{"formula": "yttrium nickel borocarbide", "sg": "I4/mmm", "xc": "WC", "volume [Å³/atom]": 10.6}
{"formula": "potassium tetrachloropalladate(II)", "sg": "P4/mmm", "xc": "PET-MAD-S 1.6 (machine-learned potential)", "volume [Å³/atom]": 29.1, "experiment": "volume 28.77 Å³/atom (diffraction)"}